DFT results

* vanadium tetrafluoride (P2_1/c, no. 14): r2SCAN+U+rVV10 E_exf per unit area 16.1 meV/Å^2, energy per atom required to isolate a layer from the bulk 42 meV per atom, monolayer ionization potential 8.99 eV, depth of the monolayer conduction band minimum below the vacuum level 6.79 eV
* NiPa2Si3 (Pmm2, no. 25): DFT (r2SCAN) ħω_p (intraband, unscreened) 2.73 eV, minimum unscreened plasma energy over polarizations 2.05 eV, lowest plasmon energy 16.60 eV, fraction of incident sunlight absorbed by an opaque specimen 45 %, daylight transmission at 10 nm thickness 25 %, spectral extent of optical hyperbolicity 0.00 eV
* amorphous Hf oxynitride with 50% N: r2SCAN+rVV10 (remark: a learned potential made the glass; this method failed its lab check; its conductivities tend to be low) thermal conductivity at 100 K from Allen-Feldman theory 0.419 W/m-K, thermal conductivity at 150 K from Allen-Feldman theory 0.564 W/m-K, thermal conductivity at 200 K from Allen-Feldman theory 0.678 W/m-K, thermal conductivity at 250 K from Allen-Feldman theory 0.764 W/m-K, thermal conductivity at 400 K from Allen-Feldman theory 0.905 W/m-K, thermal conductivity at 500 K from Allen-Feldman theory 0.950 W/m-K
* Pu7GeBr12 (R-3, no. 148): r2SCAN+U partial DOS of Pu 6d states at E_F per eV and Pu atom 0.17, partial DOS of Pu 5f states at E_F per eV and Pu atom 1.69, partial DOS of Ge 4s states at E_F per eV and Ge atom 0.002, partial DOS of Ge 4p states at E_F per eV and Ge atom 0.11, partial DOS of Br 4p states at E_F per eV and Br atom 0.026
* GaAg2BSe4 (I-4, no. 82), holes: r2SCAN with spin–orbit coupling Seebeck coefficient (1e+18 cm⁻³ doping, 600 K) 732 μV K⁻¹, Seebeck coefficient (1e+19 cm⁻³ doping, 600 K) 534 μV K⁻¹, Seebeck coefficient (1e+20 cm⁻³ doping, 600 K) 339 μV K⁻¹, Seebeck coefficient (1e+21 cm⁻³ doping, 600 K) 158 μV K⁻¹
* Pnma InSbS3(001) on C2/c Ta2O5(100): r2SCAN+rVV10 with HSE06 band edges VBO (InSbS3 relative to Ta2O5) 1.96 eV, CBO (InSbS3 relative to Ta2O5) -0.58 eV
* NaCuSe2 (Pnnm): r2SCAN's bands fitted to HSE06's (with spin-orbit coupling) energy gap E_g of the band structure used, at the HSE06+SOC level 0.79 eV
* tungsten tetraboride (P6_3/mmc, no. 194): revPBE+D3 bulk modulus B_0 315 GPa; vs experiment: WB4 (hexagonal hP10, P63/mmc): bulk modulus = 262.5 GPa (single crystal, 295 K, single-crystal X-ray diffraction under pressure to 54 GPa)